First-principles data

Calculations on Hf₃Si₃N₈ (space group R3, no. 146) (+1.5% biaxial strain in the (0001) plane) with DFT (PBEsol) yield an a of 9.291 Å, a lattice constant c of 6.636 Å, a ρ of 7.348 g cm⁻³, a nearest-neighbor distance averaged over all atoms of 1.808 Å, a shortest N–neighbor distance in the first coordination shell of 1.712 Å and a longest N bond length in the first coordination shell of 1.971 Å. With r2SCANh, we obtain for indium(I) iodide (InI) (space group Cmcm, no. 63) an a of 4.882 Å, a cell length b of 12.898 Å and a lattice constant c of 4.827 Å. Experiment gives InI (Cmcm) a = 4.763, b = 12.781, c = 4.909 Å (diffraction, on the paper's own axes). With r2SCAN meta-GGA, we obtain for TiTaNb₂Ge₂ (space group P4mm, no. 99) an a of 3.746 Å, a lattice constant c of 7.268 Å, a ρ of 9.116 g cm⁻³, a nearest-neighbor distance averaged over all atoms of 2.625 Å and a mean nearest-neighbour (NN) distance of titanium for a coordination number of 5 of 2.698 Å. With r2SCAN meta-GGA, we obtain for Ag₂ZnCdInGa (space group Pm, no. 6) (1 + 1 superlattice) (remark: doubtful: the k-mesh, or the interpolation on it, may be too coarse) an a of 5.665 Å, a cell length b of 2.982 Å and a lattice constant c of 6.737 Å. Calculations on B1 lanthanum monosulfide with HSE06 hybrid DFT yield an a of 5.859 Å. Experimentally, it has a = 5.854 Å (cubic). Calculations on Sr₂TaNO₃ (space group Immm, no. 71) (at 8 GPa) with HSE06 hybrid DFT yield an a of 3.943 Å, a cell length b of 3.993 Å, a lattice constant c of 12.43 Å, a ρ of 7.099 g cm⁻³, a nearest-neighbor distance averaged over all atoms of 2.107 Å and a shortest Sr–neighbor distance in the first coordination shell of 2.391 Å. With HSE06 hybrid DFT, we obtain for rock-salt ZrC (space group Fm-3m) an a of 4.691 Å. Experiment gives ZrC (Fm-3m) a = 4.689 Å (NaCl type). With r2SCAN meta-GGA, we obtain for Si-site Li in Nb₃Si₂ (space group P4/mbm, no. 127) (4.17% Li) an a of 6.740 Å, a lattice constant c of 3.491 Å, a doped-site bond distance d_avg, averaged over the 9 nearest neighbours of 2.650 Å and a lattice volume change on a per-atom basis of -0.175 %. With r2SCAN+rVV10, we obtain for tungsten ditelluride (WTe₂) (space group R3m, no. 160) an a of 3.549 Å, a lattice constant c of 21.50 Å, a ρ of 9.329 g cm⁻³, a nearest-neighbor distance averaged over all atoms of 2.726 Å, a shortest W–neighbor distance in the first coordination shell of 2.726 Å and a longest W bond length in the first coordination shell of 2.727 Å. In experiments on WTe2 (orthorhombic, Pmn21), the density is 9.51 g/cm³. Calculations on Ru substituting for Al in AlN (space group F-43m) (3.7% Ru) with DFT (PBEsol) yield an a of 4.389 Å, a doped-site bond distance d_avg, averaged over the 4 nearest neighbours of 2.003 Å and a lattice volume change on a per-atom basis of 0.755 %. With r2SCAN meta-GGA, we obtain for BaMgBiF (space group P4/nmm, no. 129) an a of 4.667 Å, a lattice constant c of 9.898 Å, a ρ of 6.003 g cm⁻³ and a nearest-neighbor distance averaged over all atoms of 2.818 Å. As measured, BaMgBiF (P4/nmm) has a = 4.636, c = 9.86 Å (LaOAgS-type (1111) tetragonal, 293 K, powder XRD). With DFT (PBEsol), we obtain for Ga-site Cu in MnGaGe (space group P4/nmm, no. 129) (1 in 8) an a of 3.840 Å, a lattice constant c of 5.819 Å, a doped-site bond distance d_avg, averaged over the 9 nearest neighbours of 2.590 Å and a lattice volume change on a per-atom basis of -0.839 %.